DFT results

r2SCAN+rVV10 predicts that Cs2CaMgBi2 (space group P-4m2) has an E_above_hull of 1 meV per atom, a cohesive energy per atom of 2.56 eV per atom, a volumetric mass density of 5.07 g/cm3 and a formation energy per atom including spin-orbit coupling of -0.767 eV per atom.

r2SCAN+rVV10 shifted to the HSE06 gap predicts that Ga2InNaI4 (space group P2/m, No. 10) has a long-wavelength refractive index of 2.59, an ε_inf of 6.69, a n(589 nm) of 2.97, a long-wavelength Δn of 0.034, a birefringence at a wavelength of 589 nm of 0.079 and a threshold energy for direct absorption of 1 per micrometer of 1.75 eV.

r2SCAN + SOC predicts that SrLi4N2 (space group I41/amd, No. 141) (remark: The undoped crystal's own electrons and holes change the coefficient by 10 μV/K or more up to 10¹⁸ per cm³ at 900 K, and the second set's often at heavier doping and lower temperature too. Those values hang on the gap, and on giving electrons and holes the same relaxation time. r2SCAN usually makes a gap too narrow. HSE06 gives these bands a gap of 1.83 eV) has an undoped electrical conductivity over relaxation time at 900 K of 0.0039 ×10¹⁸ per Ω m s.

r²SCAN gives SnCuHf4C2 (space group P-6m2, No. 187) a (ρλ)_max (worst transport axis) of 22.4 ×10⁻¹⁶ Ω m².

HSE gives Al3Ru4Ti (space group I4/mmm, No. 139) (remark: without LO-TO splitting) a highest-frequency Γ mode without LO–TO splitting of 364 cm^-1.

HSE predicts that the (110) surface of TaMo2Si6 (space group C2/m) (8.5 Å film) has an electron work function of 4.66 eV.

r2SCAN+rVV10 predicts that NbSrP (space group P4/nmm, No. 129) (remark: metallic, and in good metals electrons carry most of the heat) has a bulk-to-shear modulus ratio of 2.04, a longitudinal acoustic velocity of 4.14 km s⁻¹, a transverse acoustic velocity of 2.25 km s⁻¹, a vm of 2.51 km s⁻¹, a θD of 252 K and a κph,min of 0.55 W/(m K).

AM05 predicts that Tl3CuNb2Se12 (space group P21/c) (remark: it relaxed far from the starting structure) has a theoretical band-gap energy of 0.94 eV.

GGA-PBEsol gives Ni2Pt2FeMn (space group P2, No. 3) a formation energy per atom of -0.09 eV per atom.

r²SCAN gives Bi2PdMg2 (space group Ibam, No. 72) a plasma frequency ωp of 4.12 eV, a square root of the mean-square Fermi velocity of 6.19 ×10⁵ m/s, a bulk resistivity × electron mean free path of 18.9 ×10⁻¹⁶ Ω m², a lowest free-carrier plasma energy of 3.90 eV, a largest principal plasma frequency of 4.36 eV and a resistivity scaling figure of merit ρλ for the best axis of 17.5 ×10⁻¹⁶ Ω m².

r2SCAN+rVV10 predicts that rhombohedral YOF(01-12) covered by tetragonal Mo3B2(100) has a d_min (film–substrate) of 2.06 Å and an interfacial dipole of 1.49 eV.

MACE-MPA-0 (machine-learned potential) predicts that CoNiCu2 (space group P4/mmm, No. 123) has a softest optical mode frequency at q = 0 (negative if unstable) of 149.4 cm^-1.

r²SCAN gives tetragonal yttrium oxyfluoride (space group P4/nmm, No. 129) (300 K) a cubic anharmonicity of the forces at classical thermal amplitudes as a percentage of the harmonic term of 14, a four-phonon percentage of the total scattering rate of heat-carrying phonons of 9 and a percentage of lattice thermal conductivity from wave-like tunnelling of 9.

r2SCAN+rVV10 shifted to the HSE06 gap predicts that Rb2Ce2NpS6 (space group C2/m) has a long-wavelength refractive index of 2.08, an ε_inf of 4.34, a n(589 nm) of 2.33, a long-wavelength Δn of 0.259, a birefringence at a wavelength of 589 nm of 0.536 and a threshold energy for direct absorption of 1 per micrometer of 2.38 eV.

r2SCAN+rVV10 predicts that UBr3Cl (space group C2/m, No. 12) has an average QTAIM charge of U of 2.26 e, an average QTAIM charge of Br of -0.54 e and an average QTAIM charge of Cl of -0.63 e.

r2SCAN+rVV10 with HSE06 band edges gives rock-salt LiI(110) contacted by hexagonal TaS2(0001), lattice match 3 (remark: this method failed a lab check: a barrier's change between two metals on one substrate) an n-type Schottky barrier of 4.61 eV and a p-type Schottky barrier of 0.349 eV.

r²SCAN predicts that CuMg2WO6 (space group P21/c) has a bulk-to-shear modulus ratio of 1.84, a longitudinal acoustic velocity of 6.00 km s⁻¹, a transverse acoustic velocity of 3.37 km s⁻¹, a vm of 3.75 km s⁻¹, a θD of 509 K and a κph,min of 1.5 W/(m K).

r²SCAN gives Sc2S (space group R-3m, No. 166) a formation energy per atom of -1.37 eV per atom.

r²SCAN gives NaNbSeS (space group P63mc) (at 600 K) a frequency below which phonons contribute 50% of κL in 100 nm grains of 100 cm^-1 and a frequency below which phonons contribute 90% of κL in 100 nm grains of 156 cm^-1.

MACE-MPA-0 (machine-learned potential) gives zircon-type scandium vanadate (remark: without LO-TO splitting) a highest-frequency Γ mode without LO–TO splitting of 899 cm^-1. When it is measured, the highest zone-centre phonon is 914.2 cm⁻¹ (powder, Raman).

r2SCAN+rVV10 predicts that Ba6TeS5 (space group C2/m, No. 12) has a minimum Ba–S interatomic distance of 3.11 Å and a minimum Ba–Te interatomic distance of 3.38 Å.

r²SCAN gives ZnPt2Co (space group P4/mmm, No. 123) a minimum Co–Pt interatomic distance of 2.65 Å and a minimum Pt–Zn interatomic distance of 2.67 Å.

r2SCAN+rVV10 gives CuYbK2Cl6 (space group Fm-3m, No. 225) a CIELAB lightness of 33, an a* of -1, a b* coordinate in CIELAB colour space of -3 and a C*ab of 3.

r²SCAN predicts that Hf2Ti4In3 (space group C2/m) has a number of 5p electrons per indium atom in filled states of 2.5 and a barycentre of the filled part of the In 5p band referenced to the Fermi energy of -2.53 eV.